compound	space group	case	theory	remark	result	experiment
hexagonal MoTe2(0001)/orthorhombic GeSe(100) stack	-	-	r²SCAN+rVV10	-	work of separation 0.361 J/m²; shortest distance across 3.53 Å; interface dipole -0.0994 eV	-
Sc4GeTe4	#12	conduction electrons	r²SCAN + spin-orbit coupling	The undoped crystal's own electrons and holes change the coefficient by 10 μV/K or more up to 10²⁰ per cm³ at 300 K, up to 10²¹ at 600 K and up to 10²¹ at 900 K, and the second set's often at heavier doping and lower temperature too. Those values hang on the overlap, and on giving electrons and holes the same relaxation time. r2SCAN can close a real gap. HSE06 gives these bands no gap	Seebeck coefficient at 600 K (doping 1e+18 per cm³) -31 μV/K; Seebeck coefficient at 600 K (doping 1e+19 per cm³) -32 μV/K; Seebeck coefficient at 600 K (doping 1e+20 per cm³) -35 μV/K; Seebeck coefficient at 600 K (doping 1e+21 per cm³) -37 μV/K	-
C12H13Br2OP	Cc	-	r²SCAN+rVV10	-	electrons per atom (filled shells, C 2p) 2.9; band centre from the valence band top (filled shells, C 2p) -4.12 eV; electrons per atom (filled shells, H 1s) 0.7; band centre from the valence band top (filled shells, H 1s) -4.92 eV; electrons per atom (filled shells, P 3p) 1.8; band centre from the valence band top (filled shells, P 3p) -4.84 eV	-
KAgMgF4	#107	-	r²SCAN shifted to the HSE06 gap	-	refractive index at 589 nm (across c) 1.52; refractive index at 589 nm (along c) 1.51	-
rock-salt sodium hydride	-	holes in the valence band	HSE06 + spin-orbit coupling	-	Seebeck coefficient at 900 K (doping 1e+18 per cm³) 867 μV/K; Seebeck coefficient at 900 K (doping 1e+19 per cm³) 669 μV/K; Seebeck coefficient at 900 K (doping 1e+20 per cm³) 471 μV/K; Seebeck coefficient at 900 K (doping 1e+21 per cm³) 274 μV/K	-
KNbN2	#227	-	GGA-PBEsol	-	lowest optical phonon at the zone centre (negative if imaginary) -179.0 cm⁻¹; mean electronic relative permittivity 6.965; long-wavelength refractive index (mean over directions) 2.639; birefringence (extraordinary less ordinary index) 0.000	-
Ti2NbVSi4	#47	-	r2SCAN meta-GGA	-	density of states within about 0.2 eV of the Fermi level 0.504 states/eV per atom	-
Nb4S9Br8	#107	-	r²SCAN+rVV10	-	electrons per atom (filled shells, Nb 4d) 3.9; electrons per atom (filled shells, S 3p) 4.2; band centre from the valence band top (filled shells, S 3p) -3.80 eV; electrons per atom (filled shells, Br 4p) 5.3; band centre from the valence band top (filled shells, Br 4p) -2.11 eV	-
YRh4Ge6	#121	-	r2SCAN meta-GGA	-	shear modulus 63.5 GPa; Young's modulus 166 GPa; Poisson ratio 0.31; density 8.10 g/cm³; hydrostatic bulk modulus 147 GPa; universal anisotropy index 0.57	-
BaCa3Cu	#221	-	r2SCAN meta-GGA	-	mean Bader basin volume (Ba) 47.2 Å³; mean Bader basin volume (Ca) 25.4 Å³; mean Bader basin volume (Cu) 76.2 Å³	-
Sr2Ca3P4	#14	-	r2SCAN meta-GGA	-	hole Frohlich coupling 1.51; hole polaron binding 48 meV; hole polaron mass 1.1 m_e; mean longitudinal polar phonon 31 meV	-
Ca3GeO	Imma	+2% uniaxial strain along [100]	r2SCAN meta-GGA	-	volume 21.1 Å³ per atom	unstrained Ca3GeO (Pm-3m): volume = 21.14 Å³/atom (diffraction)
monoclinic Gd2MoO6	-	-	r²SCAN+U	without scattering by spins	lattice thermal conductivity along a at 300 K by the Boltzmann equation in r2SCAN+U 2.48 W/(m K); lattice thermal conductivity along b at 300 K by the Boltzmann equation in r2SCAN+U 2.32 W/(m K); lattice thermal conductivity along c at 300 K by the Boltzmann equation in r2SCAN+U 3.24 W/(m K); lattice thermal conductivity in its best direction at 300 K by the Boltzmann equation in r2SCAN+U 3.29 W/(m K); mean lattice thermal conductivity with one isotope of each element at 300 K by the Boltzmann equation in r2SCAN+U 2.71 W/(m K)	-
V4Ir5Zn	#123	-	r2SCAN meta-GGA	-	states at the Fermi level 0.64 per eV per atom	-
K2ThI6	#162	-	HSE06+D3(BJ)	-	volume 44.9 Å³ per atom	-
Th2Hg3Sn3	#47	-	r2SCAN meta-GGA	-	reflectance (450 nm) 57 %; reflectance (550 nm) 65 %; reflectance (633 nm) 66 %; reflectance (650 nm) 67 %	-